DFT results

| compound | symmetry | method | V/N [Å³ per atom] | expt. |
|---|---|---|---|---|
| TaNbPt<sub>2</sub> | No. 65 | r2SCAN meta-GGA | 16 | - |
| rhombohedral cesium germanium triiodide | - | B3PW91 | 47 | volume = 42.79 Å³/atom (293 K, diffraction) |